Calculated properties

Compound & Space group & System & Functional & Remark & Result & experiment \\
\hline
monoclinic Cu$_2$SiS$_3$ & - & [010]–[100] shear strain: +1.8% & ωB97X & - & calculated smallest valence-to-conduction band gap at the same k-point 7.489 eV & unstrained Cu2SiS3 (Cc): band gap = 2.56 eV (powder) \\
monoclinic La$_3$Ir$_2$Zn$_4$ & C2/m, #12 & - & DFT (r2SCAN) & - & ⟨q$_{Bader}$⟩(La) 1.46 e; ⟨q$_{Bader}$⟩(Ir) -1.61 e; ⟨q$_{Bader}$⟩(Zn) -0.29 e & - \\
cubic TiCrMnIr & F$\bar{4}$3m, #216 & - & DFT (r2SCAN) & - & spectral reflectance R(λ) at 450 nm 55 %; spectral reflectance R(λ) at 550 nm 59 %; spectral reflectance R(λ) at 633 nm 57 %; spectral reflectance R(λ) at 650 nm 56 % & - \\
Cs4HBr2F & P2/m & - & r2SCAN+rVV10 & - & energy above the ground-state hull 52 meV per atom; cohesive energy 2.94 eV atom⁻¹; density 4.04 g/cm3 & - \\
HfZrNb2Ge2 & I4mm & - & DFT (r2SCAN) & - & bulk elastic modulus 155 GPa & - \\
cubic TaNi$_2$ & Fd$\bar{3}$m, #227 & - & hybrid DFT (HSE06) & - & density of states within about 0.2 eV of the Fermi energy 1.230 states/eV per atom & - \\
tetragonal CaZnIn$_3$ & I4mm, #107 & - & DFT (r2SCAN) & - & unscreened Drude plasma frequency ħω_p 4.91 eV; lowest unscreened intraband plasma energy over electric-field directions 2.77 eV; first (lowest) plasmon energy 11.43 eV; plasmonic figure of merit −ε′/ε″ at 633 nm 0.09; solar energy absorption of an opaque layer 36 %; T$_{vis}$ of a 10 nm film 13 % & - \\
film of PtTe$_2$(0001) on MoSe$_2$(0001) & - & - & r2SCAN+rVV10 & this method failed a lab check: work of separation & interface separation energy 0.30 J/m² & - \\
rhombohedral NaTl$_2$InBr$_6$ & R$\bar{3}$, #148 & - & r2SCAN+rVV10 & - & mean Na Bader volume 9.3 Å^3; mean Tl Bader volume 33.7 Å^3; mean In Bader volume 14.8 Å^3; mean Br Bader volume 37.3 Å^3 & - \\
tetragonal RbCo$_2$P$_2$ & I4/mmm, #139 & - & SevenNet-0 (machine-learned potential) & - & frequency of the lowest Γ-point optical mode (negative values denote imaginary frequencies) 58.32 cm^-1 & - \\
tetragonal Bi$_2$CdO$_2$Se$_2$ & P4$_2$/nmc, #137 & - & DFT (r2SCAN) & - & energy spacing of the two uppermost valence bands 0.00 eV & - \\
rhombohedral Ag$_3$HS$_2$ & R$\bar{3}$m, #166 & - & DFT (r2SCAN) & - & energy spacing of the two uppermost valence bands 0.00 eV & - \\
tetragonal PbBrF (lead bromide fluoride) & P4/nmm, #129 & - & PBE, Reuss's bound, as under hydrostatic pressure & - & bulk elastic modulus 3 GPa & - \\
TiF3 & Cmmm & - & r2SCAN+U & - & energy above the ground-state hull 19 meV per atom; density 2.83 g/cm3 & TiF3 (R-3c): density = 3 g/cm³ (powder) \\
orthorhombic MnFe$_2$Al$_3$ & Pmmm, #47 & double counting: fixed, bands: r2scan, kelvin: 600 & r2SCAN+DMFT at 600 K with a fixed double counting & - & minimum of the magnetic-ion character at the VBM and at the CBM (DMFT, 0 if gapless or if the gap is set by a wide band) 0.00 % & - \\
SrBPO5 & P3121 & - & DFT (r2SCAN) & - & shear modulus G 60.0 GPa; Young's modulus (Y) 149 GPa; Poisson ratio 0.25; density 3.75 g/cm3; bulk modulus under hydrostatic loading 97.9 GPa; universal anisotropic index 0.28 & density = 3.77 g/cm³ (trigonal, experimental density) \\
tetragonal Ba$_3$Ag$_2$Zn & P4/mmm, #123 & - & DFT (r2SCAN) & - & Ba 5d contribution to N(E$_F$) in states per eV per Ba atom 1.21; Ag 4d contribution to N(E$_F$) in states per eV per Ag atom 0.037; Zn 3d contribution to N(E$_F$) in states per eV per Zn atom 0.007 & - \\
(100) tetragonal Y$_3$Au$_2$Al surface & P4/mmm, #123 & top layer half a plane of Au$_2$Al, then 3 Y & DFT (r2SCAN) & - & mean tensile surface stress (τ$_{11}$ + τ$_{22}$)/2 0.4 N/m & - \\
hexagonal Ga$_5$O$_7$(OH) & P6$_3$mc, #186 & - & r2SCAN shifted to the HSE06 gap & - & direct optical absorption onset E$_{onset}$ at 1 μm⁻¹ 4.68 eV; calculated absorption onset relative to the band gap 0.32 eV; direct optical absorption onset E$_{onset}$ at 10 μm⁻¹ 5.74 eV; α at 589 nm (direct transitions only) 0.00 per μm; η$_{max}$ of an ideal 0.5 μm thick solar cell (direct transitions only) 0.0 % & - \\
monoclinic GeSi$_2$S$_6$ & C2/c, #15 & - & DFT (r2SCAN) & - & ∂E$_g$/∂p 41.0 meV/GPa; calculated dE_g/d ln V -1.13 eV; calculated V(∂E$_g$^dir/∂V) -1.13 eV; bulk modulus under hydrostatic loading 27.6 GPa & - \\
C4H10CuIN2 & C2/m & electrons & r2SCAN+SOC & - & maximum S²σ/τ at 300 K 3.8 ×10¹⁰ W/(m K² s); maximum S²σ/τ at 600 K 10 ×10¹⁰ W/(m K² s); maximum S²σ/τ at 900 K 19 ×10¹⁰ W/(m K² s) & - \\
tetragonal PdAg$_2$Zn$_5$ & I4/mmm, #139 & - & DFT (r2SCAN) & - & bulk elastic modulus 118 GPa & - \\
sudovikovite (platinum(IV) selenide) & - & - & M06-SX & - & calculated VBM–CBM gap 0.00 eV & PtSe2 (1T, P-3m1): band gap = 0.62 eV (film, bilayer, scanning tunneling spectroscopy) \\
orthorhombic CaGa$_2$S$_4$ (calcium gallium sulfide) & Fddd, #70 & F$_\text{S}$ defect, lattice site 32h, frac. coords 0.0 0.34 0.5, in the growth limit where the defect forms most readily & r2SCAN with HSE06 band edges & - & formation energy in the +1 charge state with the Fermi level at the valence band maximum -0.34 eV; formation energy in the 0 charge state with the Fermi level at the valence band maximum 2.28 eV; formation energy in the -1 charge state with the Fermi level at the valence band maximum 4.50 eV & - \\